First-principles data

crystal	space group	measured	method	result
Ba2Zn2P2O	C2/m	-	r²SCAN	VB1–VB2 splitting 0.00 eV
Ca3V2O8	C2/m	Ca3V2O8 (R3c): band gap = 3.55 eV (powder, UV-vis diffuse reflectance)	HSE06	calculated energy gap 5.12 eV